r2SCAN+rVV10 predicts that Cl$_{6}$KTl$_{2}$Y in P2$_{1}$/c has an E above hull of 24 meV atom⁻¹, a cohesive energy (E$_{coh}$) of 3.84 eV atom⁻¹, a ρ$_{calc}$ of 4.10 g/cm3 and a formation enthalpy with spin-orbit coupling of -2.015 eV atom⁻¹.
WC predicts that CNb$_{2}$Si in P6$_{3}$/mmc (+2% equibiaxial strain in (0001)) has a N(E) within ~0.2 eV of E$_{F}$ of 0.338 states/eV per atom.
BLYP predicts that wurtzite MnS (external pressure of 2 GPa) (remark: not the ground state) has an atomic volume of 22.9 Å³/atom. In experiments on MnS (F-43m) at ambient pressure, the volume is 21.95 Å³/atom (diffraction).
r2SCAN+rVV10 predicts that the orthorhombic CuTe(001)/tetragonal BaSe$_{3}$(100) interface has a smallest cross-interface atomic separation of 3.24 Å and an interface dipole of -0.21 eV.
r²SCAN gives MgZnS2 in Pmc21 a C11 of 106 GPa, a C12 of 52.3 GPa, a C13 of 43.1 GPa, a C22 of 106 GPa, a C23 of 46.8 GPa and a C33 of 116 GPa.
r²SCAN gives Ag$_{3}$Ca$_{4}$Li in Pmm2 a visible light transmittance of a 10 nm film of 53 %, a spectral width of the indefinite-permittivity range of 0.00 eV and an absorptive part ε$_{2}$ of the interband dielectric function averaged from 800 to 2500 nm of 31.
r²SCAN predicts that Pd3CuZn in Cmcm has a N(E$_{F}$) of 0.30 per eV per atom.
rev-vdW-DF2 predicts that Hf4SnS9Se in P3m1 has a ΔH$_{f}$ of -1.45 eV atom⁻¹.
r2SCAN+rVV10 with HSE06 band edges predicts that wolframite-type ZnWO$_{4}$(010) on a tetragonal SnO$_{2}$(100) substrate, lattice match 2 has a ΔE$_{v}$ (film relative to the substrate) of -0.0681 eV and a ΔE$_{c}$ (film relative to the substrate) of 1.43 eV.
r2SCAN+U and HSE06 gives MnGa4O8 in C2/m a low-frequency dielectric constant of 11.5.
LDA predicts that CrRbSe$_{2}$(11-20) in P-3m1 (slab thickness = 7.6 Å) has a magnetic moment per atom of 0.75 Bohr magnetons per atom.
r²SCAN gives Cl$_{2}$HSc$_{2}$ in C2/m (remark: the magnetic order is undecided) a maximum local magnetic moment of 0.15 μB, a saturation magnetization of 0.08 T, a magnitude of the spin polarisation P at the Fermi energy of 68 % and a magnetic energy difference ΔE = E$_{other}$ − E$_{FM}$ (lowest-energy other order) of 0.0 meV per magnetic atom.